With GGA-PBE, we obtain for tetragonal SrAu3Ge (P4mm, tetragonal) a volume per atom of 23 Å³/atom. Experimentally, SrAu3Ge (P4/nmm) has a volume of 21.61 Å³/atom (173 K, diffraction). With GGA-PBEsol, we obtain for rock-salt BaS (Fm-3m) an a-axis lattice constant of 6.331 Å, a density of 4.434 g cm⁻³ and an average nearest-neighbour interatomic distance of 3.166 Å. When it is measured, a = 6.37 Å (rocksalt, 298 K) and the density is 4.3 g/cm³ (cubic, 293 K).